DFT results

Na2InTiP3O12 (Cc) by Boltzmann equation in r2SCAN -> off-diagonal share of the lattice thermal conductivity at 300 K from r2SCAN Boltzmann transport 65.19 %, mean relative phonon linewidth at 300 K (r2SCAN) 7.4 %, average lattice thermal conductivity at 300 K from the Boltzmann transport equation with r2SCAN 1.11 W/m·K
Ti2ZrN3 (P-3m1), neutral nitrogen vacancy (site 2 of 4), 48-atom simulation cell by r2SCAN meta-GGA -> N(E) within ~0.4 eV of E_F 0.385 states/eV per atom
Sc5ZrAs6 (C2/m) by r2SCAN meta-GGA -> volume-normalized absorption cross section of a small nanosphere in water (400–700 nm) 12 μm²/μm³, volume-normalized absorption cross section of a small nanosphere in water (700–1350 nm) 5.8 μm²/μm³
CdCs2O2 (C2/m) by r2SCAN+rVV10 -> per-atom electron population of the occupied Cs(5p) states 5.9, DOS-weighted average of E − E_VBM over occupied Cs 5p states -7.92 eV, per-atom electron population of the occupied Cd(4d) states 9.9, DOS-weighted average of E − E_VBM over occupied Cd 4d states -7.27 eV, per-atom electron population of the occupied O(2p) states 5.3, DOS-weighted average of E − E_VBM over occupied O 2p states -1.12 eV
InNiTb (P-62m) by r2SCAN meta-GGA -> imaginary part of the interband dielectric function at 3 eV 15, imaginary part of the interband dielectric function at 5 eV 5.9
MgGaAlO4 (Imma) by r2SCAN meta-GGA -> bulk modulus B_0 204 GPa
CsSb2F7 (C2/c) by r2SCAN meta-GGA -> electron Fröhlich coupling constant 7.69, hole Fröhlich parameter α_h 10.0, ⟨ħω_LO⟩ 32 meV
Ni5Pt6P (Immm) by BEEF-vdW -> N(E) within ~0.4 eV of E_F 1.257 states/eV per atom, spin polarization near the Fermi level -44.97 %, maximum spin magnetic moment on a single atom 0.702 Bohr magnetons
Rh2PtZn8 (Immm) by r2SCAN meta-GGA -> g(E_F) 0.29 per eV per atom
MnCu2SiS4 (Pmn21) by r2SCAN meta-GGA -> mean on-site interatomic force constant (IFC) for Cu 65 N/m, mean on-site interatomic force constant (IFC) for Mn 103 N/m, mean on-site interatomic force constant (IFC) for Si 281 N/m, mean on-site interatomic force constant (IFC) for S 170 N/m
ordered PtS1.5Te0.5 (C2/m) by r2SCAN+D3(BJ) -> N(E) within ~0.4 eV of E_F 0.137 states/eV per atom, relative energy vs. Pm ordering 1.974 meV/atom
ordered Al0.25In0.75O (Amm2) by RPA@r2SCAN -> formation energy -1.83 eV per atom
Cd2Ag3F7 (Cmc21) by r2SCAN+rVV10 -> formation energy -1.80 eV per atom
Na3Cr3GeO8 (R-3m) by HSE06 hybrid DFT -> calculated band-gap energy 4.74 eV
Mo5Si3 (P63/mcm) by r2SCAN meta-GGA -> average volume per atom 14.4 Å³ per atom [measured: Mo5Si3 (I4/mcm): volume = 14.17 Å³/atom (diffraction)]
AlNb4C3 MAX phase by vdW-DF2 -> a-axis lattice constant 3.210 Å, lattice constant c 24.594 Å [measured: a = 3.12, c = 24.12 Å (MAX phase)]
Ta2Bi2CaO9 (C2/m), (1 1 1) surface plane by r2SCAN+rVV10 (remark: perhaps lowered by a distortion) -> γ_surf 1.24 J/m²
pyroxmangite (MnSiO3) (P-1) by r2SCAN+U (remark: the magnetic order is undecided) -> maximum on-site magnetic moment 4.26 Bohr magnetons, net magnetization 0.00 T, energy of the lowest non-ferromagnetic order relative to the ferromagnetic state -7 meV per magnetic atom
Nb4PdCo2Se12 (C2/m) by r2SCAN+rVV10 -> energy cost of exfoliation per unit area (ΔE_exf) 22.6 meV/Å², exfoliation energy E_exf 74 meV/atom, work function of the layer 5.48 eV, single-layer thickness (outermost atoms, center to center) 5.20 Å, bulk interlayer spacing 6.51 Å
Ge23WN32 (R-3m) by r2SCAN meta-GGA -> calculated band gap including spin-orbit coupling 0.40 eV
tetragonal CoPt(101) on top of orthorhombic PdSi(011) by r2SCAN+rVV10 -> work of separation 3.31 J/m², d_min (film–substrate) 2.24 Å, contact potential difference Φ(CoPt) − Φ(PdSi) 0.14 eV
Pt6YO8 (Pm-3) by r2SCAN meta-GGA (remark: with spin-orbit coupling) -> formation energy with respect to competing phases 52 meV/atom
Sr2IrSn6 (Amm2) by r2SCAN meta-GGA -> orbital-resolved DOS at E_F for Sr 4d (eV⁻¹ per Sr atom) 0.42, orbital-resolved DOS at E_F for Ir 5d (eV⁻¹ per Ir atom) 0.77, orbital-resolved DOS at E_F for Sn 5s (eV⁻¹ per Sn atom) 0.030, orbital-resolved DOS at E_F for Sn 5p (eV⁻¹ per Sn atom) 0.42
AlCu (Pm-3m), +0.8% (001) biaxial strain by PET-OMat-S (machine-learned potential) -> softest optical mode frequency at q = 0 (negative if unstable) 244.8 cm-1
Rh3Fe2CuS8 (R3m) by r2SCAN + SOC -> magnetocrystalline anisotropy constant 0.095 MJ/m³, E_MCA 0.071 meV per magnetic atom
W2V5Ti (I4/mmm) by r2SCAN meta-GGA -> d(log moment)/d(log volume) 5.84, inverse volume compressibility 198 GPa
CsB3H8 (Cmcm) by r2SCAN meta-GGA (remark: without LO-TO splitting) -> top zone-centre optical mode 2555 cm-1
BiSnCa2O6 (R3) by HSE06 hybrid DFT -> calculated band-gap energy 0.00 eV
Rh6Mg5Ge (Immm) by r2SCAN meta-GGA -> net magnetization 0.00 Bohr magnetons per atom
Ga2Ag9La3 (Immm) by r2SCAN meta-GGA -> average net Bader charge per La atom 1.54 e, average net Bader charge per Ag atom -0.49 e, average net Bader charge per Ga atom -0.09 e
SnBeAg2Se4 (I-4) by r2SCAN meta-GGA -> E_g (r2SCAN, no SOC) 0.90 eV
SrBa2BN3 (P4/mmm), n-type conduction by r2SCAN + SOC (remark: The undoped crystal's own electrons and holes change the coefficient by 10 μV/K or more up to 10¹⁸ per cm³ at 900 K, and the second set's often at heavier doping and lower temperature too. Those values hang on the gap, and on giving electrons and holes the same relaxation time. r2SCAN usually makes a gap too narrow) -> Seebeck coefficient α for a doping density of 1e+18/cm³ at 900 K -554 μV/K, Seebeck coefficient α for a doping density of 1e+19/cm³ at 900 K -372 μV/K, Seebeck coefficient α for a doping density of 1e+20/cm³ at 900 K -194 μV/K, Seebeck coefficient α for a doping density of 1e+21/cm³ at 900 K -114 μV/K